Calculated properties

GeMoTe<sub>3</sub> (space group R-3) | PBEsol+DMFT | largest long-lived d-shell local moment in the paramagnetic state: 2.734 Bohr magnetons | maximum equal-time d-shell moment: 3.026 Bohr magnetons
Y<sub>4</sub>Ga<sub>2</sub>Si<sub>5</sub> (space group P2/m) | r²SCAN | calculated bandgap energy: 0.0 eV
C<sub>6</sub>H<sub>4</sub>ClIO (space group P2<sub>1</sub>/c) | r2SCAN+rVV10 | volume: 13 A^3/atom; vs experiment: volume = 14.06 Å³/atom (200 K, diffraction)
Mg<sub>2</sub>Te<sub>3</sub>O<sub>8</sub> (space group C2/c), hole carriers | HSE06 with spin–orbit coupling | thermoelectric power at 300 K and a carrier density of 1e+18 cm⁻³: 650 μV/K | thermoelectric power at 300 K and a carrier density of 1e+19 cm⁻³: 453 μV/K | thermoelectric power at 300 K and a carrier density of 1e+20 cm⁻³: 260 μV/K | thermoelectric power at 300 K and a carrier density of 1e+21 cm⁻³: 83 μV/K
C10H17N5O5 (space group P21) | r²SCAN | r2SCAN band gap before spin-orbit correction: 4.30 eV
BaAg<sub>2</sub>ZnIn (space group Imm2) | r²SCAN | imaginary part of the interband dielectric function at 3 eV: 4.9 | imaginary part of the interband dielectric function at 5 eV: 4.9
MnWO3F2 (space group Cmcm) | r2SCAN+U and HSE06 | high-frequency relative permittivity: 3.32 | lattice contribution to the permittivity ε<sub>latt</sub>: 10.8 | refr. index: 1.82 | birefringence magnitude: 0.186 | normal-incidence reflectivity from ε<sub>∞</sub>: 0.085 | electronic polarisability: 9.69 Å³ per formula unit
defect chalcopyrite HgAl<sub>2</sub>Se<sub>4</sub>, Se-on-Al antisite (Se<sub>Al</sub>), 2b (0, 0, 0.5) | r2SCAN with HSE06 band edges (remark: further charges may be stable) | (+/0) defect level above the top of the valence band: 1.23 eV | (+/0) defect level below the bottom of the conduction band: 1.18 eV | (0/-) defect level above the top of the valence band: 1.62 eV | (0/-) defect level below the bottom of the conduction band: 0.79 eV
C<sub>8</sub>H<sub>10</sub>K<sub>2</sub>N<sub>2</sub>Zn (space group C2/c) | r2SCAN+rVV10 | specific heat at constant volume at 298 K: 1.22 J g⁻¹ K⁻¹
cesium thorium iodide Cs2ThI6 (space group Fm-3m, #225) | r2SCAN+rVV10 shifted to the HSE06 gap | energy at which direct absorption first reaches 10 per micrometre: 4.18 eV | α<sub>dir</sub>(589 nm): 0.00 per μm | ideal solar cell efficiency η (thickness L = 0.5 μm, direct absorption): 0.0 %
WSTe/WSe<sub>2</sub> vdW heterojunction | r2SCAN+rVV10 with HSE06 band edges (remark: this method failed a lab check: barrier for holes) | VBO (WSe<sub>2</sub> relative to WSTe): -0.569 eV
Ag<sub>2</sub>HgSiSe<sub>3</sub>Te (space group Cm), (010)-plane biaxial strain: -0.75% | PBEsol | volume: 26 A^3/atom
Sr2Ni2SiGe5 (space group Amm2) | r²SCAN | E<sub>f</sub>: -0.5 eV per atom
Mn<sub>4</sub>GaGe (space group P-6m2), (11-20) facet | r²SCAN | electron work function: 4.3 eV
arsenious sulfide (space group C2/m) | r2SCAN+rVV10 | E<sub>f</sub>: -0.1 eV per atom; vs experiment: As2S3 (amorphous): formation enthalpy = -66.9 kJ/mol (298.15 K)
SrP<sub>3</sub> (space group C2/m) | r²SCAN | imaginary part of the interband dielectric function at 3 eV: 9.2 | imaginary part of the interband dielectric function at 5 eV: 12